| Formula | Symmetry | Theory | Formation energy [eV per atom] | experiment |
|---|---|---|---|---|
| AgSn₂GeAs₄ | I-42m, #121 | r2SCAN+rVV10 | 0.0 | - |
| IrGe | C2/m, #12 | DFT-HSE06 | -0.3 | IrGe (Pnma): formation enthalpy = -66.2 kJ/mol (by direct synthesis calorimetry) |
| zinc indium telluride (ZnIn₂Te₄) | I-42m, #121 | r2SCAN+rVV10 | -0.5 | - |
| As2O5 | P212121 | MACE-MPA-0 (a learned potential that was trained on PBE), at its own relaxed structure and not DFT's | -1.0 | formation enthalpy = -221.1 kcal/mol, or -1.37 eV/atom (298 K) |